We ran rev-vdW-DF2 on caesium hexachlorotantalate (CsTaCl6) (F-43m, cubic) and found that its average volume per atom is 32.7 Å³/atom.

We ran GGA-PBE on HfNbO6Y (P312, trigonal) and found that its average volume per atom is 13.4 Å³/atom.

We ran HSE06+D3 on PICl4 (Pbcm) and found that its average volume per atom is 30.9 Å³/atom.

When BaCu2Se2 (I4/mmm, tetragonal) (-1% biaxial strain in the (001) plane) is calculated with GGA-PBE, the average volume per atom is 21.8 Å³/atom. Experimentally, unstrained BaCu2Se2 (I4/mmm) has a volume of 21.52 Å³/atom (diffraction).

When Fe3Li5O8 (Cmm2, orthorhombic) is calculated with r²SCAN+U, the average volume per atom is 10.6 Å³/atom.

When HfO5W (Pm, monoclinic) (+1.5% uniaxial strain along [100]) is calculated with PET-OMAD-S (machine-learned potential), the average volume per atom is 13.7 Å³/atom.

We ran r²SCAN+rVV10 on Li2O11Si5 (P2_1/c, monoclinic) and found that its average volume per atom is 13.4 Å³/atom.

When AsHfPt5 (P4/mmm, tetragonal) is calculated with r²SCAN, the average volume per atom is 16.5 Å³/atom.

We ran GGA-PBE on ZnGeN2 (R-3m) (+2.4% biaxial strain in the (0001) plane) and found that its average volume per atom is 10.4 Å³/atom. In the lab, unstrained ZnGeN2 (Pna21) shows a volume of 11.40 Å³/atom (diffraction).

When BrCl2Pt (C2/m, monoclinic) is calculated with r²SCAN+rVV10, the average volume per atom is 24.4 Å³/atom.

When PbHgO2F2 (Fdd2) is calculated with r²SCAN, the average volume per atom is 14.3 Å³/atom.

We ran GGA-PBE on F2Hg3S2 (I2_13, cubic) and found that its average volume per atom is 21.2 Å³/atom. As measured, it has a volume of 19.26 Å³/atom (diffraction).

When Pb2CdAuO6 (Cmmm) is calculated with GGA-PBEsol, the average volume per atom is 14.5 Å³/atom.

We ran r²SCAN+U on CoO6S2 (R-3, rhombohedral) and found that its average volume per atom is 12.8 Å³/atom.

When hexagonal diamond elemental silicon is calculated with modified Tersoff (force field), the average volume per atom is 20.0 Å³/atom. In the lab, Si (Fd-3m) shows a volume of 20.02 Å³/atom (300 K, diffraction).

We ran r²SCAN+rVV10 on AgGeSb2Te5 (P3m1, trigonal) and found that its average volume per atom is 29.3 Å³/atom.

We ran r²SCAN+rVV10 on zincblende beryllium selenide (F-43m, cubic) and found that its average volume per atom is 17.2 Å³/atom.

When rocksalt scandium monoarsenide (at 10 GPa) is calculated with PET-OMAD-S (machine-learned potential), the average volume per atom is 18.0 Å³/atom. When ScAs (Fm-3m) at ambient pressure is measured, the volume is 20.39 Å³/atom (diffraction).

When zinc silicon nitride (ZnSiN2) (P3m1, trigonal) (at 3 GPa) is calculated with PET-OMAD-S+D3(BJ) (machine-learned potential), the average volume per atom is 10.1 Å³/atom.

We ran r²SCAN on FePTi (P-62m, hexagonal) and found that its average volume per atom is 12.5 Å³/atom.

We ran r²SCAN on AsLiO5Th3 (P4/nmm, tetragonal) and found that its average volume per atom is 15.8 Å³/atom.

We ran GGA-PBEsol on Mo3N4Zr (P-6m2, hexagonal) and found that its average volume per atom is 10.3 Å³/atom.

We ran r²SCAN on Cd2CsLuTe4 (P3m1, trigonal) and found that its average volume per atom is 37.1 Å³/atom.

When F2FeO2Sn (I4_1md, tetragonal) is calculated with r²SCAN+U, the average volume per atom is 12.2 Å³/atom.